Simulation summary

hexagonal trilithium phosphide; HSE06 hybrid DFT; theoretical Eg: 1.30 eV
rhombohedral LiOsAlH6 (No. 146); HSE06 hybrid DFT; theoretical Eg: 4.19 eV
tetragonal Fe6GaGe (No. 123); rSCAN; electronic DOS in a window of about ±0.2 eV centered on the Fermi energy: 0.439 states/eV per atom; spin polarisation near the Fermi level: 12.33 %; largest on-site spin moment: 2.627 μB
Cu2ZnSiSe2S2 (C2), holes; r2SCAN+SOC; Seebeck coefficient at 900 K and a carrier concentration of 1e+18 cm⁻³: 760 μV/K; Seebeck coefficient at 900 K and a carrier concentration of 1e+19 cm⁻³: 571 μV/K; Seebeck coefficient at 900 K and a carrier concentration of 1e+20 cm⁻³: 376 μV/K; Seebeck coefficient at 900 K and a carrier concentration of 1e+21 cm⁻³: 195 μV/K
tetragonal CaPb3Cl4F4 (No. 99); r2SCAN meta-GGA; E_f: -2.40 eV atom⁻¹
1L-CaFI/1L-GaSe; r2SCAN+rVV10 with HSE06 band edges; barrier height for electrons going from the bottom layer to the top layer: 1.55 eV
monoclinic C8H7BrO3 (No. 15); r2SCAN+rVV10; distance to the convex hull: 242 meV/atom; cohesive energy: 4.96 eV atom⁻¹; mass per unit volume: 1.94 g/cc
Ca(001) on B-ended ZrB2(0001) (aluminium diboride structure); r2SCAN+rVV10; interfacial work of separation: 3.66 J m⁻²; adhesion work (no more than twice the surface energy of the metal): 1.10 J m⁻²; equilibrium contact angle: 0 deg; vertical distance across the interface: 1.99 Å
hexagonal Sr3PdSn3Bi2 (No. 189); r2SCAN+rVV10; occupation n_6s per Bi atom: 1.8; mean energy of the filled bismuth 6s states measured from the Fermi level: -11.06 eV; occupation n_6p per Bi atom: 4.1; mean energy of the filled bismuth 6p states measured from the Fermi level: -2.41 eV
rhombohedral LiCa2InCl6 (No. 146); r2SCAN+rVV10 shifted to the HSE06 gap; n(0): 1.80; high-frequency dielectric constant: 3.23; refractive index at a wavelength of 589 nm: 1.84; zero-frequency electronic birefringence Δn(0): 0.016; refractive-index anisotropy at 589 nm: 0.013; Abbe number (νd): 25
amorphous Sn37Ga35In28 oxide; r2SCAN with HSE06's shift (remark: a learned potential made the glass); refractive index (633 nm): 2.052
monoclinic ordered CuInSe0.5S1.5 (No. 5), vacant In site; r2SCAN with HSE06 band edges (remark: further charges may be stable); no. of unpaired e⁻ (charge 0): 1; no. of unpaired e⁻ (charge -1): 0.00; no. of unpaired e⁻ (charge -3): 0.00
BaYCuS3 (Cmcm); r2SCAN meta-GGA; vibrational Helmholtz free energy at 50 K: 32 meV/atom; vibrational Helmholtz free energy at 100 K: 28 meV/atom; vibrational Helmholtz free energy at 200 K: 8 meV/atom; vibrational Helmholtz free energy at 298 K: -22 meV/atom; vibrational Helmholtz free energy at 600 K: -156 meV/atom; vibrational Helmholtz free energy at 1000 K: -393 meV/atom
monoclinic SrB2S4 (No. 9); HSE06 hybrid DFT; theoretical direct band gap: 3.87 eV; theoretical band gap with SOC: 3.66 eV
tetragonal ZrNb2W (No. 123); r2SCAN meta-GGA; spectral extent of optical hyperbolicity: 0.00 eV; mean imaginary part of the interband dielectric function from 800 to 2500 nm: 38
tetragonal TiAuIn2 (No. 123), -2.4% uniaxial strain along [001]; r2SCAN meta-GGA; softest optical mode frequency at q = 0 (negative if unstable): 55.86 cm⁻¹
orthorhombic La3Ag2Au (No. 65); r2SCAN meta-GGA; imaginary part of the interband dielectric function at 0.5 eV: 47; imaginary part of the interband dielectric function at 0.75 eV: 32; imaginary part of the interband dielectric function at 1 eV: 24; imaginary part of the interband dielectric function at 1.25 eV: 19; imaginary part of the interband dielectric function at 1.5 eV: 15; imaginary part of the interband dielectric function at 2 eV: 14
monoclinic AgGaSeS (No. 9); HSE06 hybrid DFT; theoretical direct band gap: 1.78 eV; mass per unit volume: 5.13 g/cc; decomposition energy ΔEd (compound minus competing phases): 4 meV/atom [experiment: AgGaSeS (alloy, I-42d): band gap 2.33 eV (nanostructure, UV-vis absorption edge extrapolation)]
Mg2Ga5Al2 (P-1); r2SCAN meta-GGA; CIELAB lightness L*: 90; color coordinate a*: 3; colour coordinate b*: -2; chroma (C*ab): 4
cubic Lu3TlC (No. 221); WC; electronic DOS in a window of about ±0.2 eV centered on the Fermi energy: 0.116 states/eV per atom
monoclinic ordered Hf2.5Zr0.5N2 (No. 12); HSE06 hybrid DFT; theoretical Eg: 0.00 eV
tetragonal Ba2AgPtO6 (No. 87); r2SCAN meta-GGA; stiffness matrix element C11: 158 GPa; stiffness matrix element C12: 62.2 GPa; stiffness matrix element C13: 82.7 GPa; stiffness matrix element C33: 133 GPa; stiffness matrix element C44: 23.2 GPa; stiffness matrix element C66: 40.5 GPa
tetragonal LuAgP2 (No. 129), on the lattice of LuCuP2; optB86b-vdW; electronic DOS in a window of about ±0.2 eV centered on the Fermi energy: 0.290 states/eV per atom
Sr2CuPoO6 (I4/m); r2SCAN shifted to the HSE06 gap; theoretical energy difference ΔE (absorption onset minus band gap): 0.19 eV; threshold energy for direct absorption of 10 per micrometer: 1.37 eV; optical absorption coefficient for vertical transitions at a wavelength of 589 nm: 35 per μm; limiting efficiency of a 0.5-micrometre-thick solar cell based on the direct absorption spectrum: 27.1 %
orthorhombic Ti2NbPt3 (No. 74); r2SCAN meta-GGA; DOS at the Fermi level (SOC included): 0.67 per eV per atom; cohesive energy including spin-orbit coupling: 6.06 eV atom⁻¹
rhombohedral LuGa3O6 (No. 166); r2SCAN meta-GGA; E_f: -2.43 eV atom⁻¹
trigonal V10Ga6N (No. 162); r2SCAN meta-GGA; mean Bader basin volume V_Bader of V: 11.2 Å3; mean Bader basin volume V_Bader of Ga: 17.0 Å3; mean Bader basin volume V_Bader of N: 10.1 Å3
TaNiCuAl (F-43m); r2SCAN meta-GGA; electronic density of states at the Fermi level N(EF): 0.43 per eV per atom
PbFCl-type NdSeF(1 0 1) surface, Nd-terminated, with F beneath; r2SCAN meta-GGA (remark: 4f levels left out); average surface stress (fxx + fyy)/2 (positive in tension): 0.9 N/m
hexagonal Ba3(BO3)As (No. 194), Fe incorporated on the Ba sublattice, site 2b at 0 0 0.25; r2SCAN with HSE06 band edges; zero-phonon line for hole capture in charge state -1: 1.69 eV; reorganisation energy λ for hole capture by a centre of charge -1: 0.87 eV; ⟨ħω⟩ (h⁺ capture, initial q = -1): 37 meV; lower bound on the Huang–Rhys factor S for hole capture in charge state -1: 23.5; classical energy barrier for hole capture by multiphonon emission at charge -1: 0.19 eV; PL peak position for radiative hole capture by the -1 charge state: 0.82 eV
K2YNpSe4 (P2/m); r2SCAN+rVV10; distance to the convex hull: 3 meV/atom; cohesive energy: 4.67 eV atom⁻¹; mass per unit volume: 5.08 g/cc; E_form (SOC): -1.882 eV atom⁻¹
AgCoF6 (P-1); r2SCAN+U+rVV10; distance to the convex hull: 14 meV/atom; mass per unit volume: 4.65 g/cc